Cr2ZnO6 (space group C2/m, monoclinic) / r²SCAN+U / Néel temperature T_N 71 K / magnetic ordering temperature in the mean-field approximation 114 K / Curie–Weiss θ 74 K / energy width of the spin-wave spectrum 88 meV / highest magnon speed 10 km/s / minimum spin-wave velocity 2.8 km/s
cubic Ca(111) on rhombohedral KLaTe2(10-14) / r²SCAN+rVV10 (remark: this method failed a lab check: work of separation) / work of interfacial separation 0.674 J m-2
Nd2SiO4Se (space group Pbcm, orthorhombic) / DFT (r2SCAN) / average on-site force constant of Nd 185 N/m / average on-site force constant of Si 717 N/m / average on-site force constant of O 272 N/m / average on-site force constant of Se 86 N/m
NbW3Fe8 (space group P3m1) / DFT (r2SCAN) / bulk resistivity times mean free path along the axis where the product is largest 20.7 ×10⁻¹⁶ Ω m² / current spin polarisation P -1 %
Ti(0001) on MgF2(101) (rutile structure) / r²SCAN+rVV10 / interface distance d_int 1.71 Å
In2Cu2Te3S (space group C2, monoclinic), Sn atom occupying an In lattice site (Sn_In), in the growth that favours it most / r²SCAN+rVV10 with HSE06 band edges / E_f(q = +1, E_F = E_VBM) 0.03 eV / E_f(q = 0, E_F = E_VBM) 0.72 eV / E_f(q = -1, E_F = E_VBM) 1.56 eV
Ru3Y2Ge5 (space group Ibam, orthorhombic) / DFT (r2SCAN) / E_form -0.68 eV atom⁻¹
GaWMn2(210) surface (space group Fm-3m, cubic) / DFT (r2SCAN) / surface formation energy 2.06 J m-2
Ba3SbBO3 (space group P63/mmc), electrons / r²SCAN+SOC / Seebeck coefficient at 900 K and a carrier concentration of 1e+18 cm⁻³ -763 uV/K / Seebeck coefficient at 900 K and a carrier concentration of 1e+19 cm⁻³ -565 uV/K / Seebeck coefficient at 900 K and a carrier concentration of 1e+20 cm⁻³ -368 uV/K / Seebeck coefficient at 900 K and a carrier concentration of 1e+21 cm⁻³ -180 uV/K
Ti2Rb3Cl9 (space group Cmc2_1, orthorhombic) / r²SCAN+U+rVV10 / energy above hull (E_hull) 0.0 meV/atom / crystallographic density D_x 2.96 g/cc
V2CoRh3 (space group Cmmm) / DFT (r2SCAN) / L* (CIELAB colour) 86 / a* 1 / CIE 1976 b* coordinate 0.00 / chroma (C*_ab) 1
Pb5Hg7Ag2Nb2S4 (space group P3m1, trigonal) / DFT (r2SCAN) / crystallographic density D_x 10.28 g/cc / energy of cohesion 2.73 eV atom⁻¹ / Fermi-level density of states 0.32 per eV per atom
Sn2IrBaGe (space group I4mm, tetragonal), 193Ir Mössbauer spectrum / DFT (r2SCAN) / Ir Mössbauer isomer shift with respect to iridium metal -0.16 mm/s
CuRu4Sc5 (space group P4/mmm, tetragonal) / DFT (r2SCAN) / average Sc Bader charge 1.48 e / average Ru Bader charge -1.56 e / average Cu Bader charge -1.16 e
In5AgZr6 (space group Cmmm, orthorhombic) / DFT (r2SCAN) / C11 145 GPa / C12 77.2 GPa / C13 84.4 GPa / C22 143 GPa / C23 85.9 GPa / C33 139 GPa
rhombohedral TaLiO3, diffusion of interstitial Ni, charge state +2, unpaired electrons: 2 / hybrid DFT (HSE06) / 2D migration barrier in the (0 0 1) plane 1.94 eV
Heusler Co2FeGe (space group Fm-3m, cubic), +0.8% uniaxial strain along [111] / MACE-MPA-0 (machine-learned potential) / lowest optical phonon frequency at Γ (imaginary shown as negative) 183.9 cm^-1
MoPd3Zn2 (space group P4/mmm) / hybrid DFT (HSE06) (remark: doubtful: it includes the strain energy of another functional's geometry) / E_form -0.44 eV atom⁻¹
Ga2EuSi2O8 (space group P-3, trigonal) / DFT (r2SCAN) / root-mean-square displacement of Eu along one axis at 298 K 0.097 Å / root-mean-square displacement of Ga along one axis at 298 K 0.077 Å / root-mean-square displacement of Si along one axis at 298 K 0.075 Å / root-mean-square displacement of O along one axis at 298 K 0.104 Å
As33Ga13S41.6Se12.4 glass / a learned potential / dens. 3.607 g/cc / number of atoms per unit volume 38.153 atoms/nm³ / mean coordination number 2.658
Cu2BaF8 (space group C2, monoclinic), electrons / HSE06+SOC (remark: The electrons are so heavy that they may hop rather than move in bands, which the calculation assumes) / Seebeck coefficient at 900 K and a carrier concentration of 1e+18 cm⁻³ -853 uV/K / Seebeck coefficient at 900 K and a carrier concentration of 1e+19 cm⁻³ -655 uV/K / Seebeck coefficient at 900 K and a carrier concentration of 1e+20 cm⁻³ -456 uV/K / Seebeck coefficient at 900 K and a carrier concentration of 1e+21 cm⁻³ -255 uV/K
Sn3AlPt4Y2 (space group P-4m2, tetragonal) / DFT (r2SCAN) / mean atomic volume 20.9 A^3/atom
RhCrO4 (space group Cmmm, orthorhombic) / r²SCAN+U / C11 544 GPa / C12 34.1 GPa / C13 143 GPa / C22 464 GPa / C23 181 GPa / C33 492 GPa
tetragonal ZnF2(100) on monoclinic Nb2O5(001), coincidence cell 2 / r²SCAN+rVV10 / work of interfacial separation 0.872 J m-2 / smallest cross-interface atomic separation 1.88 Å / interface dipole barrier 0.212 eV
AcLi2KSb2 (space group P-3m1, trigonal) / r²SCAN+rVV10 / principal EFG component V_zz at the K site -1.02 ×10²¹ V/m² / η_Q(K) 0.00 / K quadrupolar coupling magnitude 1.48 MHz / highest K NQR frequency 0.741 MHz / principal EFG component V_zz at the Li site 0.25 ×10²¹ V/m² / η_Q(Li) 0.00
SrBaGe3 (space group Cmcm, orthorhombic) / DFT (r2SCAN) / principal EFG component V_zz at the Ba site 2.52 ×10²¹ V/m² / η_Q(Ba) 0.91 / Ba quadrupolar coupling magnitude 14.4 MHz / highest Ba NQR frequency 8.11 MHz / principal EFG component V_zz at the Sr site 1.66 ×10²¹ V/m² / η_Q(Sr) 0.07
F-43m BP(111)A on Pmc21 InGaN2(010) [wurtzite (10-10)], fit 2 / r²SCAN+rVV10 with HSE06 band edges / valence band step from InGaN2 to BP 1.05 eV / conduction band step from InGaN2 to BP 1.40 eV
Tb3WO9B (space group P6_3, hexagonal), at 600 K / DFT (r2SCAN) / κ_ph ∥ a 1.6 W/mK / lattice thermal conductivity along the b axis 1.6 W/mK / c-axis lattice thermal conductivity 2.1 W/mK
InAlP2 (space group P41212), (100) surface / r²SCAN+rVV10 / surface formation energy 0.69 J m-2
SrCo2(PO4)2 (space group P-1) / r²SCAN+U / root-mean-square displacement of Sr along one axis at 0 K 0.041 Å / root-mean-square displacement of Co along one axis at 0 K 0.045 Å / root-mean-square displacement of P along one axis at 0 K 0.042 Å / root-mean-square displacement of O along one axis at 0 K 0.061 Å
MnCu2SiTe4 (space group I-42m, tetragonal) / DFT (r2SCAN) / mean atomic volume 27.2 A^3/atom
Mo2Hf (space group Fd-3m, cubic) / hybrid DFT (HSE06) / E_form -0.14 eV atom⁻¹; vs measured: formation enthalpy = -19.2 kJ/mol (powder, high-temperature direct synthesis calorimetry)